Calculated properties

DFT-r2SCAN predicts that Y2NiAg3 (Pmm2) has a plasma frequency of 4.55 eV, a Fermi-surface rms average of vF of 4.89 ×10⁵ m/s, a resistivity–mean free path product (ρλ) of 12.6 ×10⁻¹⁶ Ω m², a lowest Drude plasma frequency of 3.40 eV, a maximum plasma energy ħω_p of 5.28 eV and a resistivity scaling figure of merit ρλ for the best axis of 9.68 ×10⁻¹⁶ Ω m². DFT-HSE06 predicts that CuS2O7 (P-1, triclinic) has a max abs(m) in Cu atomic spheres of 0.82 Bohr magnetons. r2SCAN+rVV10 predicts that CaPbMgCl6 (P-31c, trigonal) has a Cl NQCC (absolute value) of 12.6 MHz and a maximum chlorine nuclear quadrupole resonance (NQR) frequency of 7.24 MHz. DFT-r2SCAN gives KLi2AcBi2 (P-3m1, trigonal) a cell volume per atom of 32 Å³/atom. r2SCAN+rVV10 gives Pt2CrSe6 (C2/m) (at 300 K) a frequency ω at which the normalized cumulative κL of 100 nm grains reaches 50% of 59 cm⁻¹ and a frequency ω at which the normalized cumulative κL of 100 nm grains reaches 90% of 104 cm⁻¹. DFT-r2SCAN gives Ti2Pt2GeSi (R3m) (-3% biaxial strain in the (0001) plane, other dimensions held) a softest optical mode frequency at q = 0 (negative if unstable) of 65.02 cm⁻¹, an ε∞ (isotropic average) of 16.31 and a static refractive index n(0) averaged over directions of 4.039. DFT-HSE06 predicts that Ta5WMo4 (P4/mmm, tetragonal) (remark: without LO-TO splitting) has an ω_max(Γ) of 245 cm⁻¹. DFT-r2SCAN gives RuO2 on top of ZnTe(110) a γ_int of -0.04 J m-2. r2SCAN+rVV10 gives Na3Y(CO3)3 (Ama2, orthorhombic) a cell volume per atom of 12 Å³/atom. As measured, it has a volume of 11.75 Å³/atom (293 K, diffraction). r2SCAN+rVV10 with HSE06 band edges predicts that a PrOI(001)/FeAs2(101) heterostructure (remark: 4f levels left out) has a barrier height for holes going from PrOI to FeAs2 of -2.11 eV and a barrier height for electrons going from FeAs2 to PrOI of 0.886 eV. r2SCAN + SOC predicts that CuPt2S4 (P2/m, monoclinic) has a valence-band spin-splitting energy of 0.00 meV, a coefficient α of the SOC-induced valence-band spin splitting of 0.00 eV Å, a magnitude of the conduction-band spin splitting of 0.00 meV and a k-linear conduction-band spin-splitting coefficient of 0.00 eV Å. DFT-r2SCAN gives SnO (P63mc) a cell volume per atom of 22 Å³/atom. Experiment gives SnO (P4/nmm) a volume of 17.46 Å³/atom (diffraction). DFT-HSE06 gives the complex formed by a N substitutional and an Al substitutional in silicon-I a pairing energy for Al_Si^- + N_Si^+ -> (Al_Si–N_Si)^0 (positive if bound) of 1.60 eV and a pairing energy for Al_Si^- + N_Si^0 -> (Al_Si–N_Si)^- (positive if bound) of 0.99 eV. rev-vdW-DF2 gives K2Hg(CN)4 (Fd-3m) an elastic tensor component C33 of 21.9 GPa, an elastic tensor component C44 of 1.7 GPa and an elastic tensor component C66 of 1.7 GPa. r2SCAN+rVV10 predicts that the FeRh(110)/Al5C3N(0001) interface has a d_min (film–substrate) of 2.22 angstrom and an interface dipole Δ of 1.53 eV. r2SCAN with hybrid band edges gives amorphous Al2Mg2O5 on GaN (remark: a learned potential made the glass; this method failed a lab check: barrier for electrons) a barrier height for electrons going from GaN to Al2Mg2O5 of 1.883 eV. r2SCAN+D4 gives Rb2ZrF6 (rubidium hexafluorozirconate) (P-3m1, trigonal) a calculated minimum direct energy gap of 7.62 eV. DFT-r2SCAN gives TbCoC2 (Amm2, orthorhombic) a C44 of 148 GPa, a C55 of 88.9 GPa and a C66 of 88.8 GPa. r2SCAN+U gives Mg14NiMnO16 (P4/mmm, tetragonal) a Pugh's ratio B/G of 1.33, a longitudinal wave velocity of 9.28 km/s, a sound velocity vT (shear mode) of 5.69 km/s, an average speed of sound of 6.28 km/s, a ΘD of 886 K and a κph,min of 2.6 W/mK. r2SCAN+SOC gives Ti4MoWAl6 (C2/m) (+1.6% uniaxial strain along [010]) a cell volume per atom of 16 Å³/atom. DFT-PBEsol predicts that Zn3CdHfO6 (R3m, rhombohedral) has an average DOS within approximately ±0.4 eV of the Fermi level of 0.267 states/eV per atom. DFT-r2SCAN predicts that BiVS2 (P-1, triclinic) has a shortest V–S bond length of 2.39 angstrom and a shortest Bi–S bond length of 2.77 angstrom. r2SCAN+rVV10 predicts that CaB2C6 (Fmm2) has a formation energy of -0.2 eV atom⁻¹. DFT-r2SCAN gives TcSi (P213) a C_abs/V of a small sphere in water (400–700 nm) of 11 μm²/μm³ and a C_abs/V of a small sphere in water (700–1350 nm) of 5.6 μm²/μm³.